Simulation summary

DFT-HSE06 run on Cu2AlBS4 (I-4), silicon incorporated on the aluminum sublattice (SiAl) finished: (1+/1-) transition level above the valence band = 2.25 eV, (1+/1-) transition level below the conduction band = 0.75 eV
DFT-r2SCAN run on HfZrSi2O8 (I-4m2), at 300 K finished: phonon frequency at which cumulative κ_lat reaches 50% of the total = 87 cm^-1, phonon frequency at which cumulative κ_lat reaches 90% of the total = 239 cm^-1
DFT-PBEsol run on MgScNS (P4/mmm) finished: minimum optical phonon frequency ω_min at the Γ point (imaginary modes negative) = -193.9 cm^-1
r2SCAN+rVV10 run on (001) KCeSiS4 surface (P2_1/m), outermost layer K, subsurface S finished: directionally averaged tensile surface stress = 0.1 N/m
DFT-r2SCAN run on La3Cu2Al2 (Immm) finished: main component V_zz of the EFG tensor at Cu = 8.84 ×10²¹ V/m², copper electric field gradient (EFG) asymmetry parameter = 0.04, Cu NQCC (absolute value) = 47.0 MHz, frequency of the uppermost Cu NQR line = 23.5 MHz, main component V_zz of the EFG tensor at Al = 2.61 ×10²¹ V/m², aluminum electric field gradient (EFG) asymmetry parameter = 0.14
r2SCAN+rVV10 run on BaTeSe (Cc) finished: r.m.s. amplitude of vibration of selenium parallel to the a axis at 298 K = 0.162 Å, root mean square displacement (RMSD) of Se along the crystallographic b axis at 298 K = 0.130 Å, root-mean-square displacement of selenium along the c axis at 298 K = 0.151 Å
r2SCAN+rVV10 run on CdZnP4 (C2221), (001) surface finished: semilocal ionisation potential IP = E_vac − E_V = 4.64 eV, surface electron affinity at the semilocal level = 3.25 eV
r2SCAN+U run on Pb2Mn2O5 (Pnma) finished: mean atomic volume = 13 Å³ per atom
r2SCAN+rVV10 run on amorphous Sb31Ge7S50Se12 (remark: a learned potential made the glass) finished: average Ge Born effective charge Z* = 2.73 e, average S Born effective charge Z* = -1.89 e, average Sb Born effective charge Z* = 3.02 e, average Se Born effective charge Z* = -1.65 e
DFT-r2SCAN run on Bi2MnPtO8 (Cmmm) (remark: metallic, and in good metals electrons carry most of the heat) finished: bulk/shear modulus ratio = 2.84, longitudinal sound velocity = 5.39 km/s, shear wave velocity = 2.64 km/s, mean sound velocity v_m = 2.96 km/s, Debye characteristic temperature = 381 K, κ_L,min = 1.1 W/(m K)
DFT-r2SCAN run on LaPdBi2 (C2/m), neutral La interstitial, 32-atom cell, from the pure elements finished: defect formation enthalpy ΔH_f = 0.0 eV
DFT-r2SCAN run on Al2CO (I-42d) finished: aluminum 3p occupation number per atom = 1.2, occupied Al 3p band center relative to the valence band maximum = -5.30 eV, carbon 2p occupation number per atom = 4.0, occupied C 2p band center relative to the valence band maximum = -1.61 eV, oxygen 2p occupation number per atom = 5.1, occupied O 2p band center relative to the valence band maximum = -5.73 eV
r2SCAN+U run on Sr3Ca5Mn8O24 (Pmc21) finished: calculated density = 5.06 g/cc, E_compound − E_competing phases = 29 meV/atom
DFT-r2SCAN run on Hf6GaSn (Pm-3) finished: net spin moment = 0.1 Bohr magnetons per atom
r2SCAN with HSE06 band edges run on beta-Ge3N4 (P6_3/m), germanium vacancy defect (VGe) finished: (0/1-) acceptor level above the valence band = 2.63 eV, (0/1-) acceptor level below the conduction band = 1.07 eV, (3-/4-) transition level above the valence band = 2.90 eV, (3-/4-) transition level below the conduction band = 0.80 eV
DFT (LDA) run on Ge3C (Imm2) finished: density of states within about 0.2 eV of the Fermi energy = 0.233 states/eV per atom, Hill shear modulus = 42.56 GPa, E_VRH = 111.3 GPa, Voigt-Reuss-Hill Poisson ratio ν_VRH = 0.307, theoretical Vickers hardness (H_v, empirical model) = 6.426 GPa, longitudinal sound speed in the polycrystalline material = 5.126 km/s
r2SCAN+rVV10 shifted to the HSE06 gap run on C14H12O3 (P-1) finished: long-wavelength limit of the optical refractive index n_∞ = 1.75, ion-clamped dielectric constant = 3.07, n(589 nm) = 1.80, long-wavelength birefringence = 0.246, birefringence at a wavelength of 589 nm = 0.276, Abbe's number = 21
DFT-PBEsol run on ScPdAg (Cmcm), +4.5% shear strain between [010] and [100] finished: minimum optical phonon frequency ω_min at the Γ point (imaginary modes negative) = 59.22 cm^-1
r2SCAN+rVV10 run on C12H30Cl3CoN6 (R-3) finished: density of states effective mass for electrons = 24 m_0, effective density of states at the conduction band edge at 300 K = 2.9e+21 cm⁻³, energy separation to the next conduction band = 0.00 eV, m_dh* = 31 m_0, effective density of states in the valence band at 300 K = 4.4e+21 cm⁻³, valence-band separation E_v1 − E_v2 = 0.00 eV
r2SCAN+rVV10 run on BeO(10-10)/Sr2Sn(101) finished: work of separation = 0.96 J/m2, minimum interfacial distance = 2.57 Å, interface dipole = 0.18 eV
DFT-r2SCAN run on MgCr2SnSe6 (R3), at 300 K finished: cutoff frequency for 50% of the phonon heat transport in 100 nm grains = 54 cm^-1, cutoff frequency for 90% of the phonon heat transport in 100 nm grains = 128 cm^-1
r2SCAN+U run on monoclinic CeTaO4 (P21/c) finished: mean atomic volume = 13 Å³ per atom; vs expt.: volume = 13.36 Å³/atom (diffraction)
DFT-r2SCAN run on MnRh12Pt3 (P4/mmm) finished: bare plasma frequency ω_pl = 5.68 eV, √⟨v_F²⟩ = 3.63 ×10⁵ m/s, ρ_0 × λ = 6.17 ×10⁻¹⁶ Ω m², minimum plasma frequency = 4.70 eV, maximum Drude plasma frequency = 6.11 eV, ρλ along the most favorable axis = 5.40 ×10⁻¹⁶ Ω m²
MN15-L run on β-acetonitrile (C2H3N) (Cmc21), at 3 GPa finished: average electron effective mass = 0.94 m_0
r2SCAN+rVV10 run on BiTi8O7(010)/FeRh(100) finished: work of separation = 3.07 J/m2, minimum interfacial distance = 2.24 Å, contact potential = -1.24 eV
DFT-r2SCAN run on Sc2MgMnC (P4/mmm) finished: dip position in the reflection spectrum = 700 nm, reflectance at the dip minimum = 46 %
DFT-PBEsol run on ordered InGaBiAs0.5Sb0.5 (C2) finished: mean atomic volume = 31 Å³ per atom
DFT (LDA) run on K2SO4 (Pnma) finished: formation energy = -2.2 eV atom⁻¹; vs expt.: formation enthalpy = -1434 kJ/mol, or -2.123 eV/atom (298 K)
DFT-HSE06 run on BaMgF4 (Cmcm), +3% strain along the [010] axis, no transverse cell relaxation finished: theoretical smallest valence-to-conduction band gap at the same k-point = 9.057 eV, strain-induced change in total energy = 2.175 meV/atom, uniaxial stress (tension positive) = 1.974 GPa; vs expt.: unstrained BaMgF4 (Cmc21): optical gap = 9.5 eV (absorption onset from transmission and excitation spectra)
DFT-r2SCAN run on MgBeSe2 (Cm) finished: refractive index for light polarized at θ = 63° from z and φ = 0° from x = 2.214, refractive index for light polarized at θ = 27° from z and φ = 180° from x = 2.222, refractive index n_b (E ∥ b) = 2.225
r2SCAN+rVV10 run on LiPb(01-12)/AgCd2GaS4(100) (remark: this method failed a lab check: work of separation) finished: work of separation = 0.74 J/m2
DFT-r2SCAN run on (001) MnIr3Al4 surface (Pmmm), outermost layer MnAl, subsurface IrAl finished: WF = 4.4 eV